- Al3 Ca4 Cu1 (space group Pmm2, orthorhombic): DFT-r2SCAN (remark: metallic, and in good metals electrons carry most of the heat) bulk over shear modulus 1.69, longitudinal sound speed 5.14 km/s, transverse sound speed 2.96 km/s, mean sound speed 3.28 km/s, Debye temperature 325 K, minimum lattice thermal conductivity 0.68 W/(m K)
- Ge1 Mo6 Pt1 (space group Pm-3, cubic): DFT-r2SCAN (remark: metallic, and in good metals electrons carry most of the heat) bulk over shear modulus 2.25, longitudinal sound speed 6.12 km/s, transverse sound speed 3.23 km/s, mean sound speed 3.61 km/s, Debye temperature 434 K, minimum lattice thermal conductivity 1.1 W/(m K)
- Al1 Y8 (space group I4/mmm, tetragonal): DFT-r2SCAN (remark: metallic, and in good metals electrons carry most of the heat) bulk over shear modulus 1.82, longitudinal sound speed 4.00 km/s, transverse sound speed 2.25 km/s, mean sound speed 2.51 km/s, Debye temperature 237 K, minimum lattice thermal conductivity 0.48 W/(m K)
- K1 Pt2 Te3 (space group R-3m, rhombohedral): r2SCAN+rVV10 bulk over shear modulus 1.97, longitudinal sound speed 2.60 km/s, transverse sound speed 1.43 km/s, mean sound speed 1.60 km/s, Debye temperature 154 K, minimum lattice thermal conductivity 0.32 W/(m K)
- As2 Ca1 Ni4 (space group P4_2/mnm, tetragonal): DFT-r2SCAN (remark: metallic, and in good metals electrons carry most of the heat) bulk over shear modulus 2.16, longitudinal sound speed 5.63 km/s, transverse sound speed 3.01 km/s, mean sound speed 3.37 km/s, Debye temperature 416 K, minimum lattice thermal conductivity 1.1 W/(m K)
- La2 Mg1 O4 (space group Cmce, orthorhombic): DFT-r2SCAN bulk over shear modulus 1.64, longitudinal sound speed 6.07 km/s, transverse sound speed 3.52 km/s, mean sound speed 3.90 km/s, Debye temperature 485 K, minimum lattice thermal conductivity 1.3 W/(m K)
- YMg4Au2 (space group P42/mnm): DFT-r2SCAN (remark: metallic, and in good metals electrons carry most of the heat) bulk over shear modulus 3.37, longitudinal sound speed 3.57 km/s, transverse sound speed 1.65 km/s, mean sound speed 1.85 km/s, Debye temperature 199 K, minimum lattice thermal conductivity 0.49 W/(m K)
- In11 Se16 (space group P-4m2, tetragonal): r2SCAN+rVV10 (remark: metallic, and in good metals electrons carry most of the heat) bulk over shear modulus 3.22, longitudinal sound speed 3.40 km/s, transverse sound speed 1.59 km/s, mean sound speed 1.79 km/s, Debye temperature 178 K, minimum lattice thermal conductivity 0.41 W/(m K)
- Nb2CrFe3 (space group R-3m): DFT-r2SCAN (remark: metallic, and in good metals electrons carry most of the heat) bulk over shear modulus 1.94, longitudinal sound speed 5.85 km/s, transverse sound speed 3.24 km/s, mean sound speed 3.61 km/s, Debye temperature 450 K, minimum lattice thermal conductivity 1.2 W/(m K)
- Ir1 La3 Mg3 Pt2 (space group P-62m, hexagonal): DFT-r2SCAN (remark: metallic, and in good metals electrons carry most of the heat) bulk over shear modulus 3.02, longitudinal sound speed 3.61 km/s, transverse sound speed 1.73 km/s, mean sound speed 1.95 km/s, Debye temperature 203 K, minimum lattice thermal conductivity 0.48 W/(m K)
- Ni3Ti3Te2O16 (space group Cm): r2SCAN+U bulk over shear modulus 2.07, longitudinal sound speed 6.30 km/s, transverse sound speed 3.41 km/s, mean sound speed 3.81 km/s, Debye temperature 503 K, minimum lattice thermal conductivity 1.4 W/(m K)
- Fe6AlSi5 (space group Immm): DFT-r2SCAN (remark: metallic, and in good metals electrons carry most of the heat) bulk over shear modulus 1.61, longitudinal sound speed 8.51 km/s, transverse sound speed 4.96 km/s, mean sound speed 5.51 km/s, Debye temperature 754 K, minimum lattice thermal conductivity 2.2 W/(m K)
- H2 Mg3 Na1 O12 P3 (space group C2/c, monoclinic): DFT-r2SCAN bulk over shear modulus 1.78, longitudinal sound speed 7.83 km/s, transverse sound speed 4.44 km/s, mean sound speed 4.94 km/s, Debye temperature 682 K, minimum lattice thermal conductivity 2.0 W/(m K)
- In4 Pt4 Y1 (space group P6_3/mmc, hexagonal): DFT-r2SCAN (remark: metallic, and in good metals electrons carry most of the heat) bulk over shear modulus 2.86, longitudinal sound speed 3.99 km/s, transverse sound speed 1.95 km/s, mean sound speed 2.19 km/s, Debye temperature 240 K, minimum lattice thermal conductivity 0.59 W/(m K)
- RbTlSiS3 (space group C2/m): r2SCAN+rVV10 bulk over shear modulus 2.53, longitudinal sound speed 2.77 km/s, transverse sound speed 1.41 km/s, mean sound speed 1.58 km/s, Debye temperature 155 K, minimum lattice thermal conductivity 0.34 W/(m K)
- Na3Sc2(PO4)3 (space group Cc): DFT-r2SCAN bulk over shear modulus 1.87, longitudinal sound speed 7.32 km/s, transverse sound speed 4.09 km/s, mean sound speed 4.55 km/s, Debye temperature 576 K, minimum lattice thermal conductivity 1.6 W/(m K)
- Mg3 Sr1 (space group R-3m, rhombohedral): DFT-r2SCAN (remark: metallic, and in good metals electrons carry most of the heat) bulk over shear modulus 1.60, longitudinal sound speed 4.88 km/s, transverse sound speed 2.85 km/s, mean sound speed 3.16 km/s, Debye temperature 304 K, minimum lattice thermal conductivity 0.61 W/(m K)
- Y3Bi2Sb (space group P-3m1): r2SCAN+rVV10 (remark: metallic, and in good metals electrons carry most of the heat) bulk over shear modulus 1.63, longitudinal sound speed 3.94 km/s, transverse sound speed 2.29 km/s, mean sound speed 2.54 km/s, Debye temperature 242 K, minimum lattice thermal conductivity 0.48 W/(m K)
- Cr1 Nb3 S6 (space group P6_322, hexagonal): DFT-r2SCAN (remark: metallic, and in good metals electrons carry most of the heat) bulk over shear modulus 1.25, longitudinal sound speed 6.15 km/s, transverse sound speed 3.83 km/s, mean sound speed 4.22 km/s, Debye temperature 482 K, minimum lattice thermal conductivity 1.1 W/(m K) [experiment: Debye temperature 419 K (single crystal, calorimetric, low-temperature heat capacity)]
- Ba1 Cr9 Ga3 O19 (space group P6_3mc, hexagonal): r2SCAN+U bulk over shear modulus 1.95, longitudinal sound speed 7.52 km/s, transverse sound speed 4.15 km/s, mean sound speed 4.63 km/s, Debye temperature 630 K, minimum lattice thermal conductivity 1.8 W/(m K)
- Ag2 Ca1 Co1 F6 (space group P2_1/c, monoclinic): r2SCAN+U bulk over shear modulus 3.66, longitudinal sound speed 4.67 km/s, transverse sound speed 2.09 km/s, mean sound speed 2.36 km/s, Debye temperature 293 K, minimum lattice thermal conductivity 0.86 W/(m K)
- Cd1 Cs1 La1 Te3 (space group Cmcm, orthorhombic): r2SCAN+rVV10 bulk over shear modulus 1.67, longitudinal sound speed 2.56 km/s, transverse sound speed 1.47 km/s, mean sound speed 1.64 km/s, Debye temperature 143 K, minimum lattice thermal conductivity 0.26 W/(m K)
- C5H5BrCuN3O2 (space group P21/c): r2SCAN+rVV10 bulk over shear modulus 2.93, longitudinal sound speed 3.18 km/s, transverse sound speed 1.54 km/s, mean sound speed 1.73 km/s, Debye temperature 232 K, minimum lattice thermal conductivity 0.70 W/(m K)
- barium dioxide (BaO2) (space group C2/c, monoclinic): DFT-r2SCAN bulk over shear modulus 1.90, longitudinal sound speed 4.50 km/s, transverse sound speed 2.50 km/s, mean sound speed 2.79 km/s, Debye temperature 325 K, minimum lattice thermal conductivity 0.81 W/(m K)
- Y3RuAg (space group C2/m): DFT-r2SCAN (remark: metallic, and in good metals electrons carry most of the heat) bulk over shear modulus 3.41, longitudinal sound speed 3.78 km/s, transverse sound speed 1.73 km/s, mean sound speed 1.95 km/s, Debye temperature 200 K, minimum lattice thermal conductivity 0.48 W/(m K)
- Bi1 F7 Pt1 (space group P2_1/c, monoclinic): DFT-r2SCAN bulk over shear modulus 1.98, longitudinal sound speed 3.48 km/s, transverse sound speed 1.91 km/s, mean sound speed 2.13 km/s, Debye temperature 258 K, minimum lattice thermal conductivity 0.67 W/(m K)
- As2 Na3 O14 Sb3 (space group P2_1/c, monoclinic): DFT-r2SCAN bulk over shear modulus 1.62, longitudinal sound speed 6.00 km/s, transverse sound speed 3.49 km/s, mean sound speed 3.87 km/s, Debye temperature 492 K, minimum lattice thermal conductivity 1.3 W/(m K)
- Au3 Ba2 Bi1 Sn4 (space group P-4m2, tetragonal): DFT-r2SCAN (remark: metallic, and in good metals electrons carry most of the heat) bulk over shear modulus 3.64, longitudinal sound speed 2.98 km/s, transverse sound speed 1.33 km/s, mean sound speed 1.51 km/s, Debye temperature 147 K, minimum lattice thermal conductivity 0.34 W/(m K)
- Ba5Cd2Sb4O2 (space group C2/m): r2SCAN+rVV10 bulk over shear modulus 1.80, longitudinal sound speed 3.53 km/s, transverse sound speed 2.00 km/s, mean sound speed 2.22 km/s, Debye temperature 214 K, minimum lattice thermal conductivity 0.44 W/(m K)
- SrZr(BO3)2 (space group R-3): DFT-r2SCAN bulk over shear modulus 2.27, longitudinal sound speed 6.59 km/s, transverse sound speed 3.47 km/s, mean sound speed 3.88 km/s, Debye temperature 501 K, minimum lattice thermal conductivity 1.4 W/(m K)
- B4 Ir3 Rh3 Sc2 (space group P2/m, monoclinic): DFT-r2SCAN (remark: metallic, and in good metals electrons carry most of the heat) bulk over shear modulus 2.05, longitudinal sound speed 6.13 km/s, transverse sound speed 3.33 km/s, mean sound speed 3.72 km/s, Debye temperature 475 K, minimum lattice thermal conductivity 1.3 W/(m K)
- TiAuGa2 (space group P4/mmm): DFT-r2SCAN (remark: metallic, and in good metals electrons carry most of the heat) bulk over shear modulus 2.57, longitudinal sound speed 4.46 km/s, transverse sound speed 2.25 km/s, mean sound speed 2.53 km/s, Debye temperature 299 K, minimum lattice thermal conductivity 0.79 W/(m K)